Ge3 La1 Ta1 in P6$_3$/mmc by DFT (r2SCAN) -> DOS at E$_F$ with SOC 0.46 per eV per atom
γ-tellurium(IV) oxide in P2$_1$2$_1$2$_1$, electron carriers by HSE06+SOC -> maximum power factor per unit relaxation time (PF/τ) at 300 K 8.3 ×10¹⁰ W/(m K² s), maximum power factor per unit relaxation time (PF/τ) at 600 K 23 ×10¹⁰ W/(m K² s), maximum power factor per unit relaxation time (PF/τ) at 900 K 36 ×10¹⁰ W/(m K² s)
trigonal Tm$_2$O$_2$S (0001) covered by tetragonal ZrO$_2$ (101) by r2SCAN+rVV10 -> ideal work of separation 2.77 J m-2, minimum atom–atom distance between film and substrate 2.12 angstrom, dipole-induced potential shift at the interface 1.02 eV
O5 Te1 Zr1 in C2/c by DFT (r2SCAN) -> r2SCAN electronic dielectric constant 4.24
tetragonal germanium(IV) oxide, vacancy–Sb complex (V$_\text{Ge}$–Sb$_\text{Ge}$) by PBE0 -> (2−/3−) defect level above the top of the valence band 2.29 eV
Cr1 Mg3 N3 in P6$_3$/mmc by r2SCAN shifted to the HSE06 gap -> refractive index in the long-wavelength limit 2.87, clamped-ion dielectric permittivity ε(∞) 8.26, static electronic birefringence 1.022, Δn at 589 nm 4.264, direct absorption onset at α = 1 μm⁻¹ 1.64 eV
cubic CdTe (111)B covered by trigonal CaMg$_2$N$_2$ (0001) by r2SCAN+rVV10 -> ideal work of separation 0.80 J m-2, minimum atom–atom distance between film and substrate 2.16 angstrom, dipole-induced potential shift at the interface -0.85 eV
BaIn5 in P6/mmm by DFT (r2SCAN) -> resistivity–mean free path product along the worst axis 29.1 ×10⁻¹⁶ Ω m²
Ge1 Ti3 in P4$_2$/n by DFT (r2SCAN) -> atomic volume 17 Å³ per atom
VC (vanadium(IV) carbide) in P$\bar{6}$m2 by hybrid DFT (HSE06) -> atomic volume 9 Å³ per atom [measured: VC (Fm-3m): volume = 9.14 Å³/atom (diffraction)]
In3 Nb1 Te2 in I4/mmm by DFT-PBEsol -> softest optical mode frequency at q = 0 (negative if unstable) -48.90 cm⁻¹
BaCa2Mg2Sn2 in R-3m by DFT (r2SCAN) -> formation enthalpy -0.5 eV per atom
Al2 Au1 Cu1 Te4 in Pmn2$_1$ by r2SCAN+rVV10 -> E_above_hull 35 meV per atom, atomisation energy per atom 3.52 eV per atom, D$_{calc}$ 6.07 g/cc, spin-orbit-corrected formation energy per atom -0.326 eV per atom
B1 Ca3 O3 P1 in P6$_3$/mmc by r2SCAN shifted to the HSE06 gap -> direct absorption onset at α = 1 μm⁻¹ 3.38 eV, computed absorption onset relative to the band gap 0.08 eV, direct absorption onset at α = 10 μm⁻¹ 3.53 eV, linear absorption coefficient (direct transitions, 589 nm) 0.00 per μm, ideal PCE at 0.5 μm absorber thickness (direct transitions only) 1.8 %
NbSi$_2$/CdSe (10$\bar{1}$0) by DFT (r2SCAN) -> interfacial energy 1.46 J m-2
La2Au in Pnma by DFT (r2SCAN) -> electronic DOS at the Fermi energy 0.89 per eV per atom
Au1 Mg4 Rh1 in C2/m by DFT (r2SCAN) -> L* 80, a* value 0.00, b* -1, metric chroma C*$_{ab}$ 1
Ca2As2O7 in P-1 by DFT (r2SCAN) -> E_above_hull 0.0 meV per atom, atomisation energy per atom 4.99 eV per atom, D$_{calc}$ 3.97 g/cc
Na1 O2 Tb1 in I4$_1$/amd by DFT (r2SCAN) -> in-plane (ab) hole effective mass 0.63 m_e
F3 N1 Zn3 in Pm$\bar{3}$m by hybrid DFT (HSE06) -> computed energy gap 3.0 eV
C$_{15}$H$_{26}$O$_3$S in P1 by r2SCAN+rVV10 -> [1$\bar{1}$0] hole mass 4.4 m_e, effective mass of holes at an angle of 9° to [110] 28 m_e
NaMgBi in P4/nmm, temperature: 900, bands: hse06, carriers: holes, doping: 19 by AMSET without the carriers' screening of phonons (r2SCAN's bands fitted to HSE06's, with spin-orbit coupling) -> μ$_p$ at 900 K from AMSET 14 cm²/(V s), hole drift mobility along the second-best axis at T = 900 K from AMSET 18 cm²/(V s), POP share of the total hole scattering rate at 900 K (pure crystal) 92 %, hole POP scattering rate at 900 K (undoped crystal) 227.2 per ps, AMSET-calculated mobility at 900 K for a hole concentration of 10¹⁹ cm⁻³ 13 cm²/(V s), p-type conductivity at p = 10¹⁹ cm⁻³ and 900 K (AMSET) 40 S/cm
La1 Rb1 S2 in R$\bar{3}$m, electron carriers by r2SCAN+SOC -> maximum power factor per unit relaxation time (PF/τ) at 300 K 12 ×10¹⁰ W/(m K² s), maximum power factor per unit relaxation time (PF/τ) at 600 K 33 ×10¹⁰ W/(m K² s), maximum power factor per unit relaxation time (PF/τ) at 900 K 53 ×10¹⁰ W/(m K² s)
P63/mmc PtSb(10-10) on Pnma IrGe(101) by r2SCAN+rVV10 -> ideal work of separation 1.90 J m-2, minimum atom–atom distance between film and substrate 2.54 angstrom, CPD -0.401 eV